Boron
Ionization energy: 8.30 eV

Zinc
Ionization energy: 9.39 eV

Radium
Ionization energy: 5.28 eV

Europium
Ionization energy: 5.67 eV

Rubidium
Ionization energy: 4.18 eV

Lr
Ionization energy: 4.96 eV

Polonium
Ionization energy: 8.42 eV

Americium
Ionization energy: 5.97 eV

Tellurium
Ionization energy: 9.01 eV

Hafnium
Ionization energy: 6.83 eV